{"formula": "SiS2", "sg": "C2/c", "xc": "r²SCAN", "formation energy [eV/atom]": -0.73, "expt.": "SiS2 (Ibam): formation enthalpy -250 kJ/mol (298 K, thermochemical tables)"}
{"formula": "TiIr", "sg": "P4/mmm", "xc": "HSE", "remark": "doubtful: it includes the strain energy of another functional's geometry", "formation energy [eV/atom]": -1.04}
{"formula": "TaTcIrGa", "sg": "F-43m", "xc": "r²SCAN", "formation energy [eV/atom]": -0.61}
{"formula": "Ca2SeTe", "sg": "P-6m2", "xc": "GGA-PBEsol", "formation energy [eV/atom]": -1.65}
{"formula": "Ba2Au7As", "sg": "P-4m2", "xc": "r²SCAN", "formation energy [eV/atom]": -0.51}
{"formula": "magnesium mercury zinc selenide MgHg2ZnSe4", "sg": "P-42m", "xc": "GGA-PBEsol", "formation energy [eV/atom]": -0.56}
{"formula": "rubidium sodium aluminum fluoride Rb2NaAlF6", "sg": "P-3m1", "xc": "mBEEF", "formation energy [eV/atom]": -3.37}
{"formula": "Cr3.75W1.25Si3", "sg": "I4/mcm", "case": "random alloy", "xc": "r²SCAN", "formation energy [eV/atom]": -0.17}